First-principles data

We ran DFT (LDA) on WIn<sub>6</sub>O<sub>12</sub> in R-3 (compare: mixture) and found that its V<sub>LDA</sub> is 11.96 A^3/atom and its E<sub>f</sub> (LDA) is -1.996 eV/atom. As measured, it has a volume of 12.19 Å³/atom (diffraction).

When Cu<sub>3</sub>SF in P2<sub>1</sub>2<sub>1</sub>2<sub>1</sub> is calculated with r2SCAN+rVV10, the E<sub>form</sub> is -0.62 eV/atom.

When a neutral vacancy on the Al sublattice in Al<sub>2</sub>Ti in Cmmm (under Al-rich growth conditions, 2a site at x = 0, y = 0, z = 0) is calculated with DFT (r2SCAN), the defect formation energy is 2.04 eV.

When AgPd<sub>4</sub> in Immm is calculated with DFT (r2SCAN), the Curie transition temperature is 210 K, the magnetic transition temperature (MFA) is 269 K, the Curie–Weiss temperature is 269 K and the width of the magnon spectrum is 648 meV.